First-principles data

crystal  space group  case  functional  remark  result  experimental value
HfSiOTe3  Cmmm, No. 65  -  DFT (r2SCAN)  -  static relative permittivity 19.3  -
CaF2  Fm-3m  O on F's site next to interstitial F  hybrid DFT (HSE06)  O_F–F_i(+1) has rearranged away from the named sites  donor level (0/+) above E_v 1.68 eV; donor level (0/+) below E_c 7.78 eV  -
Fr2Se2  Immm  -  r²SCAN+rVV10  -  ⟨V_Bader⟩(Fr) 45.8 Å^3; ⟨V_Bader⟩(Se) 42.4 Å^3  -
MoMn3Pd12  P4/mmm, No. 123  -  DFT (r2SCAN)  -  ρλ product along the least favorable axis 27.8 ×10⁻¹⁶ Ω m²; spin polarization of the current -15 %  -
Pd4Ag3Au  I4/mmm, No. 139  -  DFT (r2SCAN)  -  principal EFG component V_zz at the Pd site -2.19 ×10²¹ V/m²; Pd quadrupolar asymmetry parameter η_Q 0.55; modulus of the palladium nuclear quadrupole coupling e²Qq/h 34.9 MHz; Pd NQR frequency ν_NQR (highest line) 9.94 MHz  -
CoCu7  P-6m2, No. 187  -  DFT (r2SCAN)  -  mass density 8.382 g/cm³; average nearest-neighbor distance ⟨d_NN⟩ 2.353 Å; unit-cell parameter a 4.003 Å; cell parameter along the c axis 7.192 Å; average Co-site bond length (11 nearest neighbors) 2.486 Å  -
KSi  I41/acd, No. 142  -  DFT (r2SCAN)  -  distance to the convex hull 15 meV atom⁻¹; cohesive energy 2.89 eV atom⁻¹; mass density 1.85 g/cm³  -
Y3SbSe2  Immm, No. 71  -  DFT (r2SCAN)  -  E_f -1.80 eV atom⁻¹  -
AgCuPuO5  C2/c, No. 15  -  r²SCAN+U  -  distance to the convex hull 124 meV atom⁻¹; mass density 7.15 g/cm³; energy of formation including the spin-orbit interaction -1.592 eV atom⁻¹  -
Sb  P4/mmm, No. 123  -  hybrid DFT (HSE06)  -  volume 28.8 A^3/atom  Sb (R-3m): volume 29.99 Å³/atom (78 K, diffraction)
TaRhNiAu  I-4m2, No. 119  -  hybrid DFT (HSE06)  -  lowest zone-center optical phonon frequency (negative if imaginary) 91.78 cm^-1  -
PtAgZn2  Fm-3m, No. 225  -  DFT (r2SCAN)  -  mass density 12.20 g/cm³; average nearest-neighbor distance ⟨d_NN⟩ 2.676 Å; unit-cell parameter a 6.181 Å; average Pt-site bond length (8 nearest neighbors) 2.676 Å  -
film of NbC(100) [Fm-3m] on W(100) [Im-3m]  -  -  r²SCAN+rVV10  -  interface separation energy 6.39 J m⁻²; minimum interfacial distance 2.07 Å; work function of NbC minus that of W -0.494 eV  -
ZrV3O9  Cc, No. 9  -  r²SCAN+U and HSE06  -  high-frequency relative permittivity 3.93; phonon contribution to the static permittivity 11.0; refractive index (RI) 1.98; birefringence 0.059; reflectivity below the band gap 0.108; electronic dipole polarizability 26.1 Å³ per formula unit  -
NiCuAg3  Pbcm  -  DFT (r2SCAN)  the magnetic order is undecided  maximum on-site magnetic moment 0.79 μB; spontaneous magnetization 0.10 T; Fermi-level spin polarization magnitude 43 %; E(lowest non-FM order) − E(FM) 1 meV per magnetic atom  -
Ca8Pd3Ag2  Cmmm, No. 65  -  DFT (r2SCAN)  -  width of the hyperbolic frequency range 0.00 eV; average interband ε₂ between 800 and 2500 nm 37  -
SrSnB2S6  R-3, No. 148  -  DFT (r2SCAN)  -  electron band mass 0.90 m₀  -
LaYO3  R-3  -1.5% biaxial strain in the (11-20) plane  hybrid DFT (HSE06)  -  volume 15.7 A^3/atom  -
alpha-TiNBr  -  -  hybrid DFT (HSE06)  -  calculated E_g 1.60 eV  -
C4H8CuN4O8  C2/c, No. 15  -  r²SCAN+rVV10  -  mean-field estimate of the ordering temperature 21 K; Weiss constant θ -21 K; spin wave (SW) bandwidth W_SW 11 meV; largest spin-wave velocity 9.3 km s⁻¹  -
AgTi2S4  Fd-3m, No. 227  -  DFT (r2SCAN)  -  plasma energy 1.78 eV; Fermi-surface rms average of v_F 2.54 ×10⁵ m/s; figure of merit ρ_0λ 40.7 ×10⁻¹⁶ Ω m²; spin polarization of the current 70 %  -
C14H14Br2O2Se  P-1, No. 2  -  r²SCAN+rVV10  -  Se 4p orbital occupancy per atom 3.1; mean energy of the filled selenium 4p states measured from the valence band edge -4.52 eV; Br 4p orbital occupancy per atom 5.4; mean energy of the filled bromine 4p states measured from the valence band edge -1.18 eV  -
As2Te  P-3m1  (0001) surface  r²SCAN+D4  -  E_surf 0.19 J m⁻²  -
ScPd2Ni  P4/mmm, No. 123  opposite spins on successive (001) layers  DFT-PBEsol  -  volume 14.3 A^3/atom  -
amorphous La72Al28 oxide  -  -  r²SCAN+rVV10  a learned potential made the glass  ρ 5.590 g/cm³; Young's modulus 79.641 GPa; cation coordination number (mean) 5.912; avg. bond length 2.342 Å; formation energy E_f -3.574 eV atom⁻¹  -
BaMg2Sb2  P-3m1  at 600 K  r²SCAN+rVV10  -  frequency at 50% cumulative lattice thermal conductivity for 100 nm grains 60 cm^-1; frequency at 90% cumulative lattice thermal conductivity for 100 nm grains 95 cm^-1  -
rhombohedral perovskite LaNiO3  -  neutral O vacancy (VO), at the O-rich extreme  r²SCAN+U  -  unrelaxed E_form 2.87 eV; total magnetic moment change ΔM 2 μB  -
Gd3CuAl3Ge2  P-62m, No. 189  -  DFT (r2SCAN)  -  principal EFG component V_zz at the Ge site -11.2 ×10²¹ V/m²; Ge quadrupolar asymmetry parameter η_Q 0.01; modulus of the germanium nuclear quadrupole coupling e²Qq/h 52.9 MHz; Ge NQR frequency ν_NQR (highest line) 8.81 MHz  -
Mn6Ga2C  P4/mmm  -  DFT (r2SCAN)  -  magnetic moment enhancement for a volume increase of 1% 0.77 %  -
Y6Ge2SbSe3  C2/m  121Sb Mössbauer spectrum  r²SCAN+rVV10  -  δ_IS (Sb, rel. to InSb) 1.60 mm/s; quadrupole coupling eQV_zz at the Sb site -0.92 mm/s; principal EFG component V_zz at the Sb site 2.09 ×10²¹ V/m²; Sb quadrupolar asymmetry parameter η_Q 0.31  -
Ga4InN5  Immm, No. 71  -  r²SCAN+D3(BJ)  -  orientationally averaged effective hole mass (harmonic average) 0.613 m₀  -
C15H13ClN2O  P21, No. 4  -  r²SCAN+rVV10  -  ΔE(VB1–VB2) 0.00 eV  -